Simulation summary

MgTlBiH (P4/nmm, #129) by r²SCAN -> atomic volume 21.7 Å^3/atom
NaCu3Se2 (C2/m) by r2SCAN+rVV10 -> calculated density 5.78 g/cm^3, E_compound − E_competing phases 33 meV per atom, cohesive energy Ec 3.59 eV per atom
Mn2CrSbO6 (R3, #146) by GGA-PBE -> highest magnetic moment on any atom 3.98 Bohr magnetons, magnetic polarization J 0.00 T, energy advantage of parallel spin alignment over the best alternative arrangement -79 meV per magnetic atom [experiment: Mn2CrSbO6 (P21/c): ordered moment = 4.8 μB (for Mn, 2 K, neutron powder diffraction)]
Cs3LaF6 (P21/c) by GGA-PBE -> net magnetic moment μ 0.00 μB per atom
ZrSeS (P3m1, #156) by HSE06+D3 -> atomic volume 22.6 Å^3/atom
aluminum trihydride (R-3c, #167), under 1.5 GPa by GGA-PBEsol -> modulus of rigidity (Hill average) 50.93 GPa, aggregate Young's modulus Y (VRH) 111.2 GPa, elastic stiffness c11 99.61 GPa, elastic stiffness c12 -3.45 GPa, elastic stiffness c13 24.08 GPa
SnSi7C8 (Pm, #6) by GGA-PBE -> static k value 11.1
NbRuPtIr (P4mm, #99) by PET-MAD-S 1.6 (machine-learned potential) -> frequency of the lowest Γ-point optical mode (negative values denote imaginary frequencies) 68.89 cm-1
AgAl3S5 (P1, #1) by G0W0 with the Bethe-Salpeter equation (from r2SCAN) -> lowest G₀W₀-BSE excitation energy at Q = 0 4.10 eV, calculated exciton binding energy included in the optical gap 0.35 eV
Be7B11 (C222) by GGA-PBE -> calculated density 2.45 g/cm^3, cohesive energy Ec 5.29 eV per atom, total density of states (TDOS) at EF 0.07 per eV per atom
Mg2TiSiO6 (R3, #146) by GGA-PBEsol -> polycrystalline transverse sound velocity 5.139 km s⁻¹, elastic-constant Debye temperature TD 804.1 K
Hf2Ga3 (Fdd2) by GGA-PBE -> atomic volume 17.8 Å^3/atom [experiment: volume = 17.53 Å³/atom (diffraction)]
K2ZrF6 (C2/c) by r²SCAN -> net magnetic moment μ 0.00 μB per atom
Mg2HfSiO6 (R3, #146) by GGA-PBE (remark: doubtful) -> hole eff. mass (directional harmonic avg.) 3.020 m0
Mn9Be5Si13 (I4mm, #107), double counting: fixed, kelvin: 1200 by PBEsol+DMFT at 1200 K with a fixed double counting -> DMFT magnetic-ion character of the band-edge states (lesser of the two edge values, 0 if there is no gap or a broad band defines it) 0.0 %
CsNbW2O9 (Cmm2, #35) by HSE06 -> calculated direct gap Eg^dir 4.18 eV, calculated energy gap including spin-orbit interaction 3.58 eV, calculated density 6.50 g/cm^3, E_compound − E_competing phases -5 meV per atom